formula, space group, system, functional, remark, volume [Å³ per atom], measured
ordered CuIn0.5Ga0.5S2, "I-4, #82", -1.5% [110] uniaxial strain, PET-OMAD-S (machine-learned potential), -, 19.4, -
Sr2Pt3GaAl4, "P-4m2, #115", -, DFT-r2SCAN, -, 20.0, -
Ni0.5Co0.5Si, "P213, #198", random alloy, DFT-r2SCAN, -, 10.8, -
AcLa2O4I, P4/mmm, -, DFT-r2SCAN, -, 21.7, -
C7H5BrClNO2, "P1, #1", -, r2SCAN+rVV10, -, 12.1, "volume 12.95 Å³/atom (298 K, diffraction)"
CdInAsTe, R3m, -, DFT (LDA), -, 29.8, -
Sr2FeAuO6, "R-3, #148", -, DFT-PBEsol, not the ground state, 12.0, -
ordered Si1.5Ge0.5C3, "Cm, #8", (100) plane strained biaxially by +0.75%, DFT-PBEsol, -, 10.1, -